{"formula": "Sc6SiAs2Se3", "sg": "C2/m", "xc": "DFT-r2SCAN", "electrons per atom (filled shells, Sc 3d)": 1.8, "band centre from the Fermi level (filled shells, Sc 3d) [eV]": -3.10, "electrons per atom (filled shells, Si 3p)": 3.4, "band centre from the Fermi level (filled shells, Si 3p) [eV]": -2.16, "electrons per atom (filled shells, As 4s)": 1.6, "band centre from the Fermi level (filled shells, As 4s) [eV]": -11.56}
{"formula": "wurtzite-stannite HgCu2GeS4", "sg": "Pmn21", "measured": "HgCu2GeS4 (I-42m): volume = 19.84 Å³/atom (diffraction)", "xc": "SevenNet-l3i5 (machine-learned potential)", "volume [Å³/atom]": 20.5}
{"formula": "orthorhombic AuNCO", "sg": "Cmcm", "case": "keeping the AgNCO lattice", "xc": "r2SCAN+D3(BJ)", "mean distance to the nearest neighbour [Å]": 1.407, "mean distance from the Au site to its 2 nearest neighbours [Å]": 2.042}
{"formula": "trigonal TlPt2S3 (thallium platinum sulfide)", "sg": "P-3m1", "xc": "DFT-r2SCAN", "formation energy [eV/atom]": -0.55}